{"compound": "cubic Sr2FeAsO6", "space_group": "Fm-3m, #225", "method": "r2SCAN+U", "formation energy from the elements [eV atom⁻¹]": -2.38}
{"compound": "tetragonal Ir-Pt-Zn-Al compound IrPtZnAl", "space_group": "P4mm, #99", "method": "r2SCAN", "average Bader charge of Ir [e]": -1.55, "average Bader charge of Pt [e]": -1.35, "average Bader charge of Zn [e]": 0.63, "average Bader charge of Al [e]": 2.27}
{"compound": "tetragonal La2ZrN2Te2", "space_group": "I4/mmm, #139", "method": "r2SCAN", "bulk modulus [GPa]": 65}
{"compound": "BaBiNbO6", "space_group": "P-31c", "system": "electrons", "method": "r2SCAN + spin-orbit coupling", "thermoelectric power at 300 K and a carrier density of 1e+18 cm⁻³ [μV K⁻¹]": -532, "thermoelectric power at 300 K and a carrier density of 1e+19 cm⁻³ [μV K⁻¹]": -336, "thermoelectric power at 300 K and a carrier density of 1e+20 cm⁻³ [μV K⁻¹]": -155, "thermoelectric power at 300 K and a carrier density of 1e+21 cm⁻³ [μV K⁻¹]": -26}
{"compound": "tetragonal CsPb2Br5", "method": "r2SCAN+rVV10", "effective mass of holes in the a–b plane [m₀]": 1.7, "hole effective mass along c [m₀]": 5.8}
{"compound": "tetragonal Sr2Li2CoO2Se2", "space_group": "I4/mmm, #139", "method": "SevenNet-l3i5 (machine-learned potential)", "remark": "doubtful: it relaxed to a cell whose proportions differ from the given one's by over 8%", "lowest zone-center optical phonon frequency (negative if imaginary) [cm-1]": -45.48}
{"compound": "tetragonal ordered Ba0.8Ca0.2ZrO3", "space_group": "P4/mmm, #123", "method": "r2SCAN", "energy above the convex hull [meV atom⁻¹]": 40, "cohesive energy of the solid [eV atom⁻¹]": 6.81, "crystal density [g cm⁻³]": 5.82}
{"compound": "CuZn36Se36", "space_group": "P3m1", "method": "r2SCAN", "formation energy from the elements [eV atom⁻¹]": -0.80}
{"compound": "triclinic C12H12AuClF6N3P", "space_group": "P-1, #2", "method": "r2SCAN+rVV10", "average Bader charge of N [e]": -1.16, "average Bader charge of H [e]": 0.11, "average Bader charge of Au [e]": 0.93, "average Bader charge of C [e]": 0.22, "average Bader charge of P [e]": 4.00, "average Bader charge of Cl [e]": -0.51}
{"compound": "tetragonal Zr-Co compound Zr2Co", "space_group": "I4/mmm, #139", "method": "HSE06", "average volume per atom [Å³ per atom]": 19.1, "observed": "Zr2Co (I4/mcm): volume 18.62 Å³/atom (diffraction)"}
{"compound": "orthorhombic molybdenum technetium boride (MoTcB)", "space_group": "Cmcm, #63", "method": "r2SCAN", "rms group velocity of electrons at the Fermi energy [10⁵ m/s]": 5.26, "Drude plasma frequency for E ∥ a [eV]": 6.81, "Drude plasma frequency for E ∥ b [eV]": 4.89, "Drude plasma frequency for E ∥ c [eV]": 6.94}
{"compound": "trigonal BAl3N2P2", "space_group": "P3m1, #156", "method": "PET-MAD-S 1.6 (machine-learned potential)", "lowest zone-center optical phonon frequency (negative if imaginary) [cm-1]": -387.8}